Simulation summary

Formula; Space group; Case; expt.; Method; Mean atomic volume [Å³ per atom]
simple hexagonal Si; P6/mmm; started as P6/mmm; Si (Fd-3m): volume = 20.02 Å³/atom (diffraction); MACE-MPA-0 (machine-learned potential); 15.0
Ca6Mg3CdAl2; I4mm, tetragonal; -; -; PET-MAD-S 1.6 (machine-learned potential); 28.8
ZrNi2SiGe; I4mm, tetragonal; superlattice with 1/1 periodicity; -; SevenNet-l3i5 (machine-learned potential); 14.4
Ti2Ni; I4/mmm, tetragonal; +2.4% equibiaxial strain in (001); unstrained Ti2Ni (Fd-3m): volume = 15.11 Å³/atom (diffraction); r2SCAN+rVV10; 14.6
KCu6Cl12; R-3, rhombohedral; -; -; r2SCAN+rVV10; 22.3
MnNi3S4; P-43m, cubic; -; -; SOGGA; 16.0
KTlS; P2_1/m, monoclinic; -; -; mBEEF; 32.9
Ca2TiSnPN3; Pm; -1.2% biaxial strain in the (001) plane; -; PET-OMAD-S (machine-learned potential); 14.4
AlVO4 (aluminium orthovanadate); F-43m, cubic; -; -; r2SCAN+D3(BJ)-ATM; 20.9
Sr2ScZn3Sn4; P-4m2, tetragonal; -; -; r2SCAN; 25.6
Zn(N3)2 (zinc diazide); C2, monoclinic; -; -; r2SCAN; 14.1
Ba3Tb2O5Cl2; I4/mmm, tetragonal; -; -; r2SCAN; 20.6
SnHg3Se4; I-42m, tetragonal; +1% axial strain in the [100] direction; -; MACE-MPA-0 (machine-learned potential); 33.3
V3Fe; Fm-3m, cubic; -; -; r2SCAN; 12.6
Zr3Co2Ga4; C2/m; -; -; r2SCAN; 16.8
Ti2CuAl; Pmmm, orthorhombic; +3% equibiaxial strain in (001); -; PET-OMat-S (machine-learned potential); 15.7
SrCa2As2P; Amm2, orthorhombic; -; -; HSE06; 27.1
Fe4CoSb4; I4/m, tetragonal; -; -; MACE-MPA-0 (machine-learned potential); 18.1
LaYCo; Immm, orthorhombic; at 2 gigapascals; -; HSE06; 25.0
KTl2TaSe4; I-42m, tetragonal; -; -; r2SCAN; 32.0
SrMg3Pd; Pm-3m, cubic; -; -; r2SCAN; 26.6
SrCdAsF; P4/nmm, tetragonal; -; -; r2SCAN; 21.2
C15 HfZn2; Fd-3m; -; volume = 16.34 Å³/atom (diffraction); optB86b-vdW; 16.1
Cd15PbGe8Si8P32; P2, monoclinic; -; -; r2SCANh; 21.9
Ti6CoPt; I4/mmm, tetragonal; -1% equibiaxial strain in (001); -; HSE06; 15.4
Zr3TiSb4; P-6m2; P-6m2 order with 50% unlike pairs; -; MACE-MPA-0 (machine-learned potential); 23.8
Ag2Ti2P2S11; Pnma, orthorhombic; -; volume = 20.68 Å³/atom (293 K, diffraction); r2SCAN+rVV10; 20.6
Al5N3As2; C2, monoclinic; -; -; PBEsol; 14.3
tetragonal SrCuO2; -; -2.4% equibiaxial strain in (100); -; PBEsol; 12.5
Mo2CuRh; Pmm2, orthorhombic; -; -; PET-OMat-S (machine-learned potential); 14.3
LaAu2Hg2; I4/mmm, tetragonal; -; -; MS2; 23.2
Li2AgBiBr6; R3, rhombohedral; +3% equibiaxial strain in (0001); -; r2SCAN+D3(BJ); 27.6